We ran r2SCAN on a (1 0 0) slab of TaCo3 (I4/mmm) (7.2 Å thick film) and found that its calculated band gap is 0.00 eV.

We ran HSE06 on orthorhombic CaZrO3 (external pressure of 8 GPa) and found that its calculated band gap is 5.79 eV.

When CsHgGaF6 (P312) (+1.5% shear strain between [11-20] and [1-100]) is calculated with r2SCAN, the calculated band gap is 3.76 eV.

We ran r2SCAN on Y2PdGe2 (C2/m) and found that its calculated band gap is 0.00 eV.

When CdV2O6 (Amm2) is calculated with B3PW91, the calculated band gap is 3.65 eV.

We ran BEEF-vdW on SrNi2Sb2 (I4/mmm) and found that its calculated band gap is 0.00 eV.

When CsRbGeS3 (C2/m) is calculated with HSE06, the calculated band gap is 3.44 eV.

We ran HSE06 on BaSnSeS (P63mc) and found that its calculated band gap is 1.13 eV.

When Na4Ag2AsP (Amm2) is calculated with HSE06, the calculated band gap is 1.26 eV.

We ran r²SCAN+rVV10 on LiTa2Te4 (C2/m) and found that its calculated band gap is 0.00 eV.

As measured, AgNbO3 (Pbcm) has an optical gap of 2.8 eV (roughly, at an unstated temperature, by optical absorption, on a polycrystal). When AgNbO3 (Pbcm) is calculated with r2SCAN, the calculated band gap is 2.02 eV.

We ran HSE06 on Fr2Mn2BrCl5 (Amm2) (+2.4% uniaxial strain along [100], other dimensions held) (remark: not the ground state) and found that its calculated band gap is 4.39 eV.

In experiments on Ta (Im-3m), the band gap is 0 eV (a metal, no gap). We ran HSE06 on Ta (Fd-3m) and found that its calculated band gap is 0.00 eV.

We ran r2SCAN on HfNb3C3 (I4132) and found that its calculated band gap is 0.00 eV.

When Ba2LaIrO6 (Fm-3m) is calculated with r2SCAN, the calculated band gap is 0.00 eV.

When a (10-11) film of Ti2Ta (about 9 Å thick) is calculated with HSE06, the calculated band gap is 0.00 eV.

When a (1 0 0) slab of Sc4AsTe3 (I4/mmm) (5.7 Å thick film) is calculated with LDA, the calculated band gap is 0.00 eV.

In the lab, ZnGeAs2 (I-42d) shows a band gap of 1.16 eV (chalcopyrite). When chalcopyrite ZnGeAs2 (with r2SCAN cell and atomic positions) is calculated with PBEsol-1/2, the calculated band gap is 0.86 eV.

When YCuOS (P4/nmm) is calculated with HSE06, the calculated band gap is 2.72 eV.

When NbP2 (C2/m) is calculated with SG4, the calculated band gap is 0.00 eV.

When CaZr(AsO4)2 (I-4m2) is calculated with r2SCAN, the calculated band gap is 4.49 eV.

When NiCuBi2 (P-3m1) is calculated with HSE06, the calculated band gap is 0.00 eV.

We ran HSE06 on Cs2Sb4O11 (C2/m) and found that its calculated band gap is 3.87 eV.

Measurements on S (Fddd) find a band gap of 2.5 eV. When cyclohexasulfur (S) is calculated with revTPSS (remark: it relaxed far from the starting structure), the calculated band gap is 2.92 eV.

When Sr2CuAgP2 (P-6m2) is calculated with HSE06, the calculated band gap is 0.65 eV.

We ran r²SCAN+rVV10 on RbAg2IrCl6 (R-3) and found that its calculated band gap is 2.46 eV.

We ran HSE06 on LiTaIrGa (F-43m) and found that its calculated band gap is 1.47 eV.

When RbTlCr2O8 (P-3) is calculated with r2SCAN, the calculated band gap is 2.43 eV.

When a (0 1 0) slab of Bi3SbTe6 (P21/m) (8.6 Å thick film) is calculated with HISS, the calculated band gap is 1.40 eV.

When TiPdAu (Cmme) (superlattice with 2/2 periodicity) is calculated with LDA, the calculated band gap is 0.00 eV.

We ran PBEsol on MgZnSeTe (R3m) (+1.6% (0001) biaxial strain, out-of-plane dimension fixed) and found that its calculated band gap is 1.45 eV.

When MnPO4 (C2/c) is calculated with HSE06, the calculated band gap is 2.74 eV.